formula	symmetry	system	measured	method	theoretical E_gap [eV]
SrRhIr	Imma	-	-	r²SCAN	0.00
FePt5	P4/mmm	-	-	PBEsol+DMFT	0.00
RuAl2	I4/mmm	-	RuAl2 (Fddd): band gap 0.3 eV (polycrystal, 95% dense, Arrhenius fit of resistivity above 500 K)	HSE06 with spin-orbit coupling	0.46
LaMg5Pt2	Immm	-	-	r²SCAN	0.00
Cu2MgMnS4	I-42m	-	-	HSE06	0.00
ordered Hf1.5Zr0.5CTe	P3m1	-	-	r²SCAN	0.00
Zr2Ti2Pd3PtSi4	Fmm2	-	-	r²SCAN	0.89
LiOsWO6	P4_2nm	-	-	HSE06	1.86
SrPdTl2	Cmcm	-	-	r²SCAN	0.00
Au2Ca2BiSb	P-4m2	-	-	HSE06	0.00
YC12	Fm-3m	-	-	r²SCAN	0.00
Zr2WSiGe	P2/m	4:4 superlattice	-	PBEsol	0.00
chalcopyrite AgGaTe2	-	-	band gap 1.32 eV (chalcopyrite, 300 K)	r²SCAN	0.71
C19H14F6N2	P-1	under 1 GPa	-	rVV10	1.58
ZrW2S8	P-3m1	-	-	HSE06+D3(BJ)	1.27
RbBa2P5O15	Pc	-	-	PBEsol	5.27